First-principles data

formula	symmetry	theory	result	experiment
Y₈NiSe₃S₄	R-3m	DFT (r2SCAN)	energy above the convex hull 23 meV atom⁻¹; cohesion energy 5.51 eV atom⁻¹; DOS at EF 0.33 per eV per atom; bare Sommerfeld coefficient 12.3 mJ/(mol K²); crystal density 5.23 g/cm³	-
RbCo2P2	I4/mmm	PBEsol+DMFT	electronic specific-heat coefficient γ 5.820 mJ/(mol K²)	-
Sr₃MgPt₃	Cmcm	DFT (r2SCAN)	energy above the convex hull 1 meV atom⁻¹; cohesion energy 4.30 eV atom⁻¹; DOS at EF 0.40 per eV per atom; bare Sommerfeld coefficient 6.58 mJ/(mol K²); crystal density 8.15 g/cm³; formation energy per atom including spin-orbit coupling -0.818 eV atom⁻¹	-
CoCuAl₂	Cmme	PBEsol+DMFT	electronic specific-heat coefficient γ 1.228 mJ/(mol K²)	-
FeRhIr2	I4/mmm	DFT (r2SCAN)	energy above the convex hull 36 meV atom⁻¹; cohesion energy 6.18 eV atom⁻¹; DOS at EF 0.71 per eV per atom; bare Sommerfeld coefficient 6.76 mJ/(mol K²); crystal density 16.51 g/cm³; formation energy per atom including spin-orbit coupling -0.098 eV atom⁻¹	-
Ti	Cmcm	DFT (r2SCAN)	energy above the convex hull 29 meV atom⁻¹; cohesion energy 4.66 eV atom⁻¹; DOS at EF 0.99 per eV per atom; bare Sommerfeld coefficient 2.33 mJ/(mol K²); crystal density 4.61 g/cm³	Ti (P63/mmc): cohesive energy = 112.5 kcal/mol (enthalpy of sublimation), Sommerfeld coefficient = 3.34 mJ/(mol K²) (low-temperature calorimetry); Ti (α, hexagonal, P63/mmc): density = 4.5 g/cm³
AgAu4Zn2Si	R-3m	DFT (r2SCAN)	energy above the convex hull 103 meV atom⁻¹; cohesion energy 3.07 eV atom⁻¹; DOS at EF 0.26 per eV per atom; bare Sommerfeld coefficient 4.88 mJ/(mol K²); crystal density 12.96 g/cm³; formation energy per atom including spin-orbit coupling -0.054 eV atom⁻¹	-
ZnSnSbAs	R3m	r2SCAN+rVV10	CV at 50 K 39.6 J/(mol K); CV at 100 K 71.2 J/(mol K); CV at 200 K 90.8 J/(mol K); CV at 298 K 95.6 J/(mol K); CV at 600 K 98.8 J/(mol K); CV at 1000 K 99.2 J/(mol K)	-
V8W3Al	R3m	DFT (r2SCAN)	energy above the convex hull 99 meV atom⁻¹; cohesion energy 5.44 eV atom⁻¹; DOS at EF 0.93 per eV per atom; bare Sommerfeld coefficient 26.4 mJ/(mol K²); crystal density 9.75 g/cm³; formation energy per atom including spin-orbit coupling -0.030 eV atom⁻¹	-
Tutton salt Rb₂Mn(SO₄)₂·6H₂O	-	r2SCAN+U	entropy of lattice vibrations at 50 K 74 J/(mol K); entropy of lattice vibrations at 100 K 189 J/(mol K); entropy of lattice vibrations at 200 K 375 J/(mol K); entropy of lattice vibrations at 298 K 524 J/(mol K); entropy of lattice vibrations at 600 K 868 J/(mol K); entropy of lattice vibrations at 1000 K 1178 J/(mol K)	-
dicobalt nitride (Co2N)	Pnnm	DFT (r2SCAN)	equilibrium volume at 300 K 9.33 Å3/atom; density at 300 K 7.82 g/cm³; static bulk modulus 191 GPa; bulk modulus of elasticity at 0 K 182 GPa; bulk modulus of elasticity at 300 K 174 GPa; isobaric heat capacity at 300 K 65.4 J/(mol K)	volume = 9.52 Å³/atom (diffraction), density = 7.66 g/cm³ (X-ray density)
Mg5InSn2	Immm	DFT (r2SCAN)	energy above the convex hull 159 meV atom⁻¹; cohesion energy 2.25 eV atom⁻¹; DOS at EF 0.33 per eV per atom; bare Sommerfeld coefficient 6.32 mJ/(mol K²); crystal density 4.14 g/cm³; formation energy per atom including spin-orbit coupling -0.070 eV atom⁻¹	-
Zr₅Ge₄	Pnma	DFT (r2SCAN)	energy above the convex hull 0.0 meV atom⁻¹; cohesion energy 5.81 eV atom⁻¹; DOS at EF 0.40 per eV per atom; bare Sommerfeld coefficient 8.55 mJ/(mol K²); crystal density 7.11 g/cm³	-
AlB2-type titanium diboride (TiB2)	-	PBEsol+DMFT	electronic specific-heat coefficient γ 1.071 mJ/(mol K²)	Sommerfeld coefficient = 1.08 mJ/(mol K²)
WCuAl₂	P4/mmm	PET-OMAD-S (machine-learned potential)	min. optical phonon freq. at Γ (imag. as negative) 146.8 cm^-1; isotropically averaged linear thermal expansion coefficient (TEC) at 300 K 15.56 ×10⁻⁶ K⁻¹; thermodynamic Grüneisen parameter γth at 300 K 2.716; constant-pressure heat capacity at 300 K 93.44 J/(mol K); third-law entropy at 298.15 K 114.16 J/(mol K)	-
LaPdAl	Pbcm	DFT (r2SCAN)	energy above the convex hull 38 meV atom⁻¹; cohesion energy 4.67 eV atom⁻¹; DOS at EF 0.74 per eV per atom; bare Sommerfeld coefficient 5.25 mJ/(mol K²); crystal density 6.88 g/cm³	-
HfPd₂Te₆	R-3	PBEsol+DMFT	electronic specific-heat coefficient γ 11.997 mJ/(mol K²)	-
Sr₂MgNbO₆	Fm-3m	DFT (r2SCAN)	energy above the convex hull 91 meV atom⁻¹; cohesion energy 5.81 eV atom⁻¹; DOS at EF 0.32 per eV per atom; bare Sommerfeld coefficient 7.5 mJ/(mol K²); crystal density 5.03 g/cm³	-
Zr₈N₅	P-4m2	DFT (r2SCAN)	energy above the convex hull 31 meV atom⁻¹; cohesion energy 6.87 eV atom⁻¹; DOS at EF 0.44 per eV per atom; bare Sommerfeld coefficient 13.5 mJ/(mol K²); crystal density 6.82 g/cm³	-
BaZn2Sn2	P4/nmm	DFT (r2SCAN)	specific heat capacity at 300 K 0.250 J/(g K); electronic contribution to the heat capacity 1.0 J/(mol K)	-
Sc₄CO₃	Pm-3m	DFT (r2SCAN)	energy above the convex hull 28 meV atom⁻¹; cohesion energy 6.72 eV atom⁻¹; DOS at EF 0.29 per eV per atom; bare Sommerfeld coefficient 5.44 mJ/(mol K²); crystal density 4.37 g/cm³	-
LiAg3Ru2O6	C2/m	DFT (r2SCAN)	energy above the convex hull 0.0 meV atom⁻¹; cohesion energy 4.28 eV atom⁻¹; DOS at EF 0.11 per eV per atom; bare Sommerfeld coefficient 3.2 mJ/(mol K²); crystal density 7.10 g/cm³	-
La₃Mg₂Rh₃	P6₃/mcm	DFT (r2SCAN)	energy above the convex hull 69 meV atom⁻¹; cohesion energy 4.54 eV atom⁻¹; DOS at EF 0.58 per eV per atom; bare Sommerfeld coefficient 10.88 mJ/(mol K²); crystal density 7.08 g/cm³	-
Hf₄C₂AsP	P-6m2	DFT (r2SCAN)	energy above the convex hull 50 meV atom⁻¹; cohesion energy 7.04 eV atom⁻¹; DOS at EF 0.41 per eV per atom; bare Sommerfeld coefficient 7.84 mJ/(mol K²); crystal density 11.3 g/cm³; formation energy per atom including spin-orbit coupling -1.168 eV atom⁻¹	-